Experimental results

formula & method & unit cell volume \\
\hline
Co3Sn2S2 (rhombohedral, R-3m, hexagonal axes, 21 atoms per cell, 298 K) & experiment & 329 Å³, or 15.66 Å³ per atom \\
Li2MgCl4 (inverse spinel, Fd-3m, Z = 8, powder, diffraction) & experiment & 1125 Å³, or 20.09 Å³ per atom \\